antifluorite Mg2Ge (space group Fm-3m), at 3 GPa by PET-OMAD-S (machine-learned potential) => VRH shear modulus G 38.75 GPa, Young's modulus (Voigt–Reuss–Hill average) 95.12 GPa, single-crystal elastic constant C11 109.2 GPa, single-crystal elastic constant C12 32.58 GPa, single-crystal elastic constant C44 39.04 GPa, polycrystalline Poisson's ratio ν (Hill average) 0.227 [expt.: Mg2Ge (Fm-3m) at ambient pressure: shear modulus = 46.8 GPa (Voigt average from measured stiffnesses), C11 = 117.9 GPa (sound velocities), C12 = 23 GPa (single crystal, 298 K, adiabatic), C44 = 46.5 GPa (sound velocities)]
C15 TaV$_{2}$ by r²SCAN => cell volume per atom 14.9 A^3/atom [expt.: volume = 15.29 Å³/atom (diffraction)]
titanium(III) nitride (TiN), -1% uniaxial strain along [111] by RPBE => density of electronic states g(E) within roughly 0.2 eV on either side of the Fermi level 0.442 states/eV per atom, average electron speed at the Fermi level 6.760 10⁵ m/s, ħω_p (directional average) 7.527 eV, unscreened plasma energy in the basal plane 7.498 eV, ω$_{p}$ ∥ c 7.583 eV, directionally averaged resistivity–mean free path product 6.115 10⁻¹⁶ Ω m² [expt.: unstrained TiN (Fm-3m): plasma energy = 7 eV]
TaNb (space group Pm-3m) by PW91 (remark: without LO-TO splitting) => highest Γ-point phonon frequency 186 1/cm